Simulation summary

anatase (titanium(IV) oxide) (TiO2) by PET-OMAD-S (machine-learned potential) → mean linear thermal expansion coefficient at 300 K 6.032 10⁻⁶/K, mean Grüneisen parameter at 300 K 1.189, heat capacity at constant pressure at 300 K 56.58 J/(mol K), entropy at 298.15 K 52.29 J/(mol K) [experimental value: linear thermal expansion coefficient = 10.2 10⁻⁶/K (anatase, polycrystal), heat capacity = 56.7 J/(mol K) (anatase, 298 K), standard entropy = 49.89 J/(mol K) (298.15 K, evaluated compilation); TiO2 (rutile, P42/mnm): Grüneisen parameter = 1.72 (298 K, thermal, from Hill average bulk modulus, ultrasonic pulse)]
KNa3F4 in Pm-3m by DFT (PBEsol) → mean linear thermal expansion coefficient at 300 K 39.67 10⁻⁶/K, mean Grüneisen parameter at 300 K 1.909, heat capacity at constant pressure at 300 K 197.84 J/(mol K), entropy at 298.15 K 247.44 J/(mol K)
zinc blende beryllium telluride (BeTe), at 2 GPa by DFT (LDA) → mean linear thermal expansion coefficient at 300 K 5.966 10⁻⁶/K, mean Grüneisen parameter at 300 K 0.813, heat capacity at constant pressure at 300 K 40.22 J/(mol K), entropy at 298.15 K 50.78 J/(mol K) [experimental value: BeTe (F-43m) at ambient pressure: linear thermal expansion coefficient = 7.66 10⁻⁶/K (300 K, handbook value)]
Ca3CoScO6 in R-3c, element: Ca by a learned potential, harmonic, at constant volume, on a structure that the potential relaxed and DFT didn't → harmonic heat capacity at 298 K by a learned potential 211 J/(mol K)
rock salt baria (BaO) in Fm-3m by DFT (LDA) → mean linear thermal expansion coefficient at 300 K 12.61 10⁻⁶/K, mean Grüneisen parameter at 300 K 1.708, heat capacity at constant pressure at 300 K 47.66 J/(mol K), entropy at 298.15 K 70.18 J/(mol K) [experimental value: linear thermal expansion coefficient = 17.8 10⁻⁶/K (B1, 293 to 1148 K), Grüneisen parameter = 1.56, heat capacity = 45.42 J/(mol K) (rock salt, 298 K), standard entropy = 70.43 J/(mol K)]
O3-lithium cobalt dioxide (LiCoO2) by PET-OMAD-S (machine-learned potential) → lowest optical phonon at the zone centre (negative if imaginary) 245.7 cm⁻¹, mean linear thermal expansion coefficient at 300 K 12.67 10⁻⁶/K, thermal expansion coefficient across the c axis at 300 K 9.526 10⁻⁶/K, thermal expansion coefficient along the c axis at 300 K 18.95 10⁻⁶/K, mean Grüneisen parameter at 300 K 1.501, heat capacity at constant pressure at 300 K 73.48 J/(mol K) [experimental value: linear thermal expansion coefficient = 13 10⁻⁶/K (polycrystal, 95% dense, 323 to 673 K, dilatometry), heat capacity = 71.56 J/(mol K) (298.15 K, adiabatic calorimetry)]
Lu2ScIr3 in P-3m1 by PBEsol, harmonic → ratio of the lowest phonon gap's upper edge to its lower (1 if there is no gap) by PBEsol 1.36, zero-point energy by PBEsol 24.9 meV per atom, vibrational entropy at 298 K by PBEsol 229.2 J/(mol K), harmonic heat capacity at 298 K by PBEsol 144.0 J/(mol K)
CaBeAl2Si in I4mm by a learned potential, harmonic, at constant volume, on a structure that the potential relaxed and DFT didn't → harmonic heat capacity at 298 K by a learned potential 106.0 J/(mol K)
TiPtSi in F-43m by PET-OMAD-S (machine-learned potential) → lowest optical phonon at the zone centre (negative if imaginary) 254.2 cm⁻¹, mean linear thermal expansion coefficient at 300 K 6.421 10⁻⁶/K, mean Grüneisen parameter at 300 K 1.519, heat capacity at constant pressure at 300 K 67.17 J/(mol K), entropy at 298.15 K 80.10 J/(mol K)
Pd2AgCd in I4/mmm by a learned potential, harmonic, at constant volume, on a structure that the potential relaxed and DFT didn't → harmonic heat capacity at 298 K by a learned potential 96.0 J/(mol K)
LiPb2InS4 in C2/m by PBEsol, harmonic → ratio of the lowest phonon gap's upper edge to its lower (1 if there is no gap) by PBEsol 1, zero-point energy by PBEsol 27.1 meV per atom, vibrational entropy at 298 K by PBEsol 304.8 J/(mol K)
LuCuS2 in P3m1 by DFT (PBEsol) → entropy at 298.15 K 128.92 J/(mol K)
Ga3Si5P2 in R-3m by PBEsol, quasi-harmonic to first order, at constant pressure, with the electrons' part, if any → heat capacity at constant pressure at 300 K by PBEsol 212 J/(mol K)
Ba7Sr2CaO10 in Pmm2 by a learned potential, harmonic, on a structure that the potential relaxed and DFT didn't → ratio of the lowest phonon gap's upper edge to its lower (1 if there is no gap) by a learned potential 1, zero-point energy by a learned potential 35.1 meV per atom, vibrational entropy at 298 K by a learned potential 646 J/(mol K)
theta-Al2Cu in I4/mcm, at 1.5 GPa by PET-OMAD-S (machine-learned potential) → lowest optical phonon at the zone centre (negative if imaginary) 136.7 cm⁻¹, mean linear thermal expansion coefficient at 300 K 16.66 10⁻⁶/K, thermal expansion coefficient across the c axis at 300 K 16.31 10⁻⁶/K, thermal expansion coefficient along the c axis at 300 K 17.38 10⁻⁶/K, mean Grüneisen parameter at 300 K 2.038, heat capacity at constant pressure at 300 K 70.83 J/(mol K) [experimental value: Al2Cu (I4/mcm) at ambient pressure: linear thermal expansion coefficient = 16.1 10⁻⁶/K, heat capacity = 73.56 J/(mol K) (290 to 373 K, mean over 17-100 C)]
tetragonal SrCuO2 by PBEsol, harmonic → top of the phonon spectrum by PBEsol 521 cm⁻¹, most imaginary phonon (negative, or 0 if there is none) by PBEsol 0 cm⁻¹, lowest optical phonon at Γ (negative if imaginary) by PBEsol 147 cm⁻¹, harmonic heat capacity at 298 K by PBEsol 86.8 J/(mol K)
MgAgSb in F-43m, at 3 GPa by DFT (PBEsol) → lowest optical phonon at the zone centre (negative if imaginary) 150.3 cm⁻¹, mean linear thermal expansion coefficient at 300 K 13.07 10⁻⁶/K, mean Grüneisen parameter at 300 K 1.742, heat capacity at constant pressure at 300 K 73.29 J/(mol K), entropy at 298.15 K 113.67 J/(mol K) [experimental value: MgAgSb (F-43m) at ambient pressure: linear thermal expansion coefficient = 21 10⁻⁶/K (300 to 693 K, high-temperature powder X-ray diffraction)]
SrTa2S4 in Imm2 by PBEsol, quasi-harmonic to first order, at constant pressure → heat capacity at constant pressure at 300 K by PBEsol 155.4 J/(mol K)
MgSn2F6 in C2/c by a learned potential, quasi-harmonic to first order, at constant pressure, on a structure that the potential relaxed and DFT didn't → heat capacity at constant pressure at 300 K by a learned potential 196.2 J/(mol K)
InAl2NAs2 in I-4m2 by DFT (PBEsol) → lowest optical phonon at the zone centre (negative if imaginary) 53.34 cm⁻¹, mean linear thermal expansion coefficient at 300 K 5.314 10⁻⁶/K, mean Grüneisen parameter at 300 K 0.686, heat capacity at constant pressure at 300 K 131.22 J/(mol K), entropy at 298.15 K 166.14 J/(mol K)
B2 ZrRu in Pm-3m by PET-OMAD-S (machine-learned potential) → mean linear thermal expansion coefficient at 300 K 6.842 10⁻⁶/K, mean Grüneisen parameter at 300 K 1.629, heat capacity at constant pressure at 300 K 47.48 J/(mol K), entropy at 298.15 K 62.78 J/(mol K)
Sc3ZnO in Pm-3m by PBEsol, harmonic → ratio of the lowest phonon gap's upper edge to its lower (1 if there is no gap) by PBEsol 1.18, zero-point energy by PBEsol 45.2 meV per atom, vibrational entropy at 298 K by PBEsol 132.0 J/(mol K), harmonic heat capacity at 298 K by PBEsol 109.0 J/(mol K)
K8Te3Se in Pm-3m by PET-OMAD-S (machine-learned potential) → mean linear thermal expansion coefficient at 300 K 26.24 10⁻⁶/K, mean Grüneisen parameter at 300 K 1.174, heat capacity at constant pressure at 300 K 302.3 J/(mol K), entropy at 298.15 K 570.1 J/(mol K)
Li2AuGe in F-43m by DFT (PBEsol) → lowest optical phonon at the zone centre (negative if imaginary) 128.3 cm⁻¹, mean linear thermal expansion coefficient at 300 K 21.62 10⁻⁶/K, mean Grüneisen parameter at 300 K 1.818, heat capacity at constant pressure at 300 K 92.92 J/(mol K), entropy at 298.15 K 125.00 J/(mol K)